Simulation summary

With DFT-r2SCAN, we obtain for Ag7Al2 [P-3m1] a formation energy of 0.0 eV per atom.

Calculations on In4NP2As [Pmm2] with DFT-PBEsol yield a formation energy of 0.0 eV per atom.

Calculations on PdRh3Ni4As2P2 [P1] with DFT-HSE06 (remark: doubtful: it includes the strain energy of another functional's geometry) yield a formation energy of -0.7 eV per atom.

With DFT-r2SCAN, we obtain for the random-alloy phase of Co₂MnGe₀.₂₅Ga₀.₇₅ [Fm3̄m] a formation energy of -0.2 eV per atom.

With r2SCAN+rVV10, we obtain for Al₂As₃Ga₂N [P3m1] (remark: doubtful: it includes the strain energy of another functional's geometry) a formation energy of -0.4 eV per atom.

With DFT-PBEsol, we obtain for Pt5Cd [Cmmm] a formation energy of -0.1 eV per atom.

With N12, we obtain for Al₅Co₂Nb [I4/mmm] a formation energy of -0.5 eV per atom.

Calculations on Ag₂Ga₂Sr₅ [Cmce] with DFT-r2SCAN yield a formation energy of -0.3 eV per atom.

With DFT-r2SCAN, we obtain for Nb4VW3 [Pmmn] a formation energy of 0.0 eV per atom.

With rVV10, we obtain for Pb₂SSeSnTe [Cm] (remark: doubtful: it includes the strain energy of another functional's geometry) a formation energy of -0.5 eV per atom.

With DFT-PBEsol, we obtain for CdHg₂S₅Zn₂ [R3m] a formation energy of -0.5 eV per atom.

With B3LYP, we obtain for B2 RhSc a formation energy of -1.3 eV per atom. In experiments on it, the formation enthalpy is -189 kJ/mol (powder, direct synthesis calorimetry).

Calculations on MgPtF6 [P-31c] with DFT (LDA) (remark: doubtful: it includes the strain energy of another functional's geometry) yield a formation energy of -2.4 eV per atom.

Calculations on Co₉Hf₆MnSi₂ [P3̄m1] with DFT-r2SCAN yield a formation energy of -0.4 eV per atom.

With DFT-r2SCAN, we obtain for Y2Ag3MgSe6 [C2/m] a formation energy of -1.1 eV per atom.

Calculations on LaMgPtZn₂ [Imm2] with DFT-r2SCAN yield a formation energy of -0.6 eV per atom.